{"compound": "V2Ta2PbO11", "space_group": "Cm", "method": "DD-r2SCANH with spin-orbit coupling", "computed energy band gap [eV]": 4.80, "lab value": "band gap = 2.24 eV (powder, UV-vis diffuse reflectance)"}
{"compound": "BiBa2KO", "space_group": "Cmcm", "method": "r2SCAN", "volume [Å³/atom]": 32.4}
{"compound": "KAu3S2", "space_group": "R-3m", "method": "r2SCAN+rVV10", "heat of formation [eV atom⁻¹]": -0.38}
{"compound": "Cu2NbTi", "space_group": "P-6m2", "method": "PBE", "computed energy band gap [eV]": 0.00}